First-principles data

When the lead zirconium titanium oxide Pb₂ZrTiO₆ [R3m, rhombohedral] is calculated with r²SCAN, the highest mode slope is 7.6 cm-1/GPa, the highest mode Gruneisen parameter is 1.23, the least Gruneisen parameter of modes from 50 cm-1 is -5.1 and the bulk modulus is 129 GPa. In the lab, PbZr0.5Ti0.5O3 (alloy) shows a bulk modulus of 76 GPa (ceramic, sample possibly porous).

When the barium zinc ruthenium oxide Ba₃ZnRu₂O₉ [P6₃/mmc, hexagonal] is calculated with r²SCAN, the highest mode slope is 6.8 cm-1/GPa, the highest mode Gruneisen parameter is 1.08, the least Gruneisen parameter of modes from 50 cm-1 is -0.58 and the bulk modulus is 121 GPa.

When Fe(NH₃)₂C₂O₄ [C2/c, monoclinic] is calculated with r2SCAN+U+rVV10, the highest mode slope is 9.9 cm-1/GPa, the highest mode Gruneisen parameter is 0.06 and the bulk modulus is 22 GPa.

When Ag₄SiO₄ [P4₂/n, tetragonal] is calculated with r²SCAN, the highest mode slope is 5.5 cm-1/GPa, the highest mode Gruneisen parameter is 0.41, the least Gruneisen parameter of modes from 50 cm-1 is -1.1 and the bulk modulus is 66 GPa.

When matlockite-type PbBrF is calculated with r²SCAN, the highest mode slope is 0.1 cm-1/GPa, the highest mode Gruneisen parameter is 0.02, the least Gruneisen parameter of modes from 50 cm-1 is 0.02 and the bulk modulus is 33 GPa.

When the bismuth niobium sulfide Bi₂Nb₃S₆ [P6₃/mcm, hexagonal] is calculated with r²SCAN, the highest mode slope is 5.0 cm-1/GPa, the highest mode Gruneisen parameter is 0.85, the least Gruneisen parameter of modes from 50 cm-1 is 0.22 and the bulk modulus is 73 GPa.

When the silver cadmium indium sulfide AgCd₂InS₄ [I4̄2m, tetragonal] is calculated with r2SCAN+rVV10, the highest mode slope is 5.8 cm-1/GPa, the highest mode Gruneisen parameter is 1.14, the least Gruneisen parameter of modes from 50 cm-1 is -1.1 and the bulk modulus is 63 GPa.

We ran r²SCAN on tetragonal Sr₂MgMoO₆ and found that its highest mode slope is 5.9 cm-1/GPa, its highest mode Gruneisen parameter is 1.03, its least Gruneisen parameter of modes from 50 cm-1 is 0.64 and its bulk modulus is 143 GPa.

We ran r²SCAN on Co6Al5Si [Cmmm] and found that its highest mode slope is 3.0 cm-1/GPa, its highest mode Gruneisen parameter is 1.32, its least Gruneisen parameter of modes from 50 cm-1 is 1.32 and its bulk modulus is 192 GPa.

We ran r²SCAN on the titanium boride TiB [Pnma, orthorhombic] and found that its highest mode slope is 4.0 cm-1/GPa, its highest mode Gruneisen parameter is 1.10, its least Gruneisen parameter of modes from 50 cm-1 is 1.04 and its bulk modulus is 215 GPa.

We ran r2SCAN+U on β-LiFePO₄ and found that its highest mode slope is 4.9 cm-1/GPa, its highest mode Gruneisen parameter is 0.52, its least Gruneisen parameter of modes from 50 cm-1 is -0.5 and its bulk modulus is 117 GPa. As measured, LiFePO4 (olivine, Pnma) has a bulk modulus of 99 GPa (powder, 300 K, equation of state from X-ray diffraction).

When chalcopyrite BeSnAs₂ is calculated with r²SCAN, the highest mode slope is 12.9 cm-1/GPa, the highest mode Gruneisen parameter is 1.69, the least Gruneisen parameter of modes from 50 cm-1 is -0.7 and the bulk modulus is 68 GPa.

We ran r²SCAN on intermetallic Au₂TiIn [Fm3̄m, cubic] and found that its highest mode slope is 3.3 cm-1/GPa, its highest mode Gruneisen parameter is 2.90, its least Gruneisen parameter of modes from 50 cm-1 is 2.9 and its bulk modulus is 131 GPa.

When intermetallic HfNi₅ [F4̄3m, cubic] is calculated with r²SCAN, the highest mode slope is 3.9 cm-1/GPa, the highest mode Gruneisen parameter is 1.96, the least Gruneisen parameter of modes from 50 cm-1 is 0.6 and the bulk modulus is 204 GPa.

We ran r²SCAN on intermetallic MnPt₂ [I4₁/amd, tetragonal] and found that its highest mode slope is 2.2 cm-1/GPa, its highest mode Gruneisen parameter is 1.99, its least Gruneisen parameter of modes from 50 cm-1 is 1.99 and its bulk modulus is 205 GPa.

When the strontium cobalt oxide Sr₂CoO₄ [I4/mmm, tetragonal] is calculated with r2SCAN+U, the highest mode slope is 9.3 cm-1/GPa, the highest mode Gruneisen parameter is 2.02, the least Gruneisen parameter of modes from 50 cm-1 is 0.64 and the bulk modulus is 118 GPa.

We ran r2SCAN+rVV10 on the indium tin sulfide In₂SnS [I4̄2d, tetragonal] and found that its highest mode slope is 10.1 cm-1/GPa, its highest mode Gruneisen parameter is 1.99, its least Gruneisen parameter of modes from 50 cm-1 is -0.4 and its bulk modulus is 46 GPa.

When the lanthanum platinum germanide LaPtGe [I4₁md, tetragonal] is calculated with r²SCAN, the highest mode slope is 4.3 cm-1/GPa, the highest mode Gruneisen parameter is 2.04, the least Gruneisen parameter of modes from 50 cm-1 is 1.4 and the bulk modulus is 107 GPa. In experiments on LaPtGe (I41md), the bulk modulus is 144 GPa (tetragonal, non-centrosymmetric ordered alpha-ThSi2 type, 300 K, high-pressure synchrotron powder XRD).

We ran r2SCAN+U on SrMoO3 [C2/m] and found that its highest mode slope is 23.8 cm-1/GPa, its highest mode Gruneisen parameter is 3.16 and its bulk modulus is 174 GPa.

We ran r²SCAN on intermetallic ZrIn₃ [I4/mmm, tetragonal] and found that its highest mode slope is 3.8 cm-1/GPa, its highest mode Gruneisen parameter is 1.77, its least Gruneisen parameter of modes from 50 cm-1 is 1.77 and its bulk modulus is 85 GPa.

We ran r2SCAN+rVV10 on Ba(O₂)₅ [P4/mcc, tetragonal] (remark: In frozen waves, with the same functional and other k-points, the mode nearest to the one at 5 cm⁻¹ lies at 16, so that frequency is doubtful) and found that its highest mode slope is -3.6 cm-1/GPa, its highest mode Gruneisen parameter is -0.08, its least Gruneisen parameter of modes from 50 cm-1 is -0.08 and its bulk modulus is 33 GPa.

We ran r²SCAN on Sr₂ZnTeO₆ [C2/m, monoclinic] and found that its highest mode slope is 6.8 cm-1/GPa, its highest mode Gruneisen parameter is 1.30, its least Gruneisen parameter of modes from 50 cm-1 is 0.2 and its bulk modulus is 141 GPa.

When L12 Mn3Rh [Pm-3m] is calculated with r²SCAN, the highest mode slope is 3.4 cm-1/GPa, the highest mode Gruneisen parameter is 1.63, the least Gruneisen parameter of modes from 50 cm-1 is 1.54 and the bulk modulus is 125 GPa.

We ran r²SCAN on SrPdTeO₆ [P312, trigonal] and found that its highest mode slope is 5.2 cm-1/GPa, its highest mode Gruneisen parameter is 0.76, its least Gruneisen parameter of modes from 50 cm-1 is -0.04 and its bulk modulus is 98 GPa.

We ran r²SCAN on PdAsS [P2₁3, cubic] and found that its highest mode slope is 2.4 cm-1/GPa, its highest mode Gruneisen parameter is 0.78, its least Gruneisen parameter of modes from 50 cm-1 is 0.3 and its bulk modulus is 110 GPa.

When the hafnium vanadium germanide HfVGe [P4/nmm, tetragonal] is calculated with r²SCAN, the highest mode slope is 3.0 cm-1/GPa, the highest mode Gruneisen parameter is 1.36, the least Gruneisen parameter of modes from 50 cm-1 is 1.2 and the bulk modulus is 145 GPa.

When intermetallic Fe₇Co [P4/mmm, tetragonal] is calculated with r²SCAN, the highest mode slope is 3.4 cm-1/GPa, the highest mode Gruneisen parameter is 1.99, the least Gruneisen parameter of modes from 50 cm-1 is 1.21 and the bulk modulus is 180 GPa.

When rutile MgF₂ [P4₂/mnm, tetragonal] is calculated with r²SCAN, the highest mode slope is 7.2 cm-1/GPa, the highest mode Gruneisen parameter is 1.46, the least Gruneisen parameter of modes from 50 cm-1 is -5.9 and the bulk modulus is 105 GPa. In experiments on it, the bulk modulus is 101.5 GPa (rutile, single crystal, 293 K, adiabatic, Hill average from single-crystal constants, ultrasonic pulse).

When D019 Co₃Pt is calculated with r²SCAN, the highest mode slope is 2.7 cm-1/GPa, the highest mode Gruneisen parameter is 2.36, the least Gruneisen parameter of modes from 50 cm-1 is 1.1 and the bulk modulus is 229 GPa.

We ran r²SCAN on ordered NiGe₀.₅Si₀.₅ [P2₁/m, monoclinic] and found that its highest mode slope is 3.1 cm-1/GPa, its highest mode Gruneisen parameter is 1.29, its least Gruneisen parameter of modes from 50 cm-1 is 1.29 and its bulk modulus is 161 GPa.

When intermetallic SrPdIn₂ [Cmcm, orthorhombic] is calculated with r²SCAN, the highest mode slope is 5.4 cm-1/GPa, the highest mode Gruneisen parameter is 1.70, the least Gruneisen parameter of modes from 50 cm-1 is 0.6 and the bulk modulus is 48 GPa.

When intermetallic CaMg₂Rh [Pnma, orthorhombic] is calculated with r²SCAN, the highest mode slope is 7.9 cm-1/GPa, the highest mode Gruneisen parameter is 1.49, the least Gruneisen parameter of modes from 50 cm-1 is 0.2 and the bulk modulus is 56 GPa.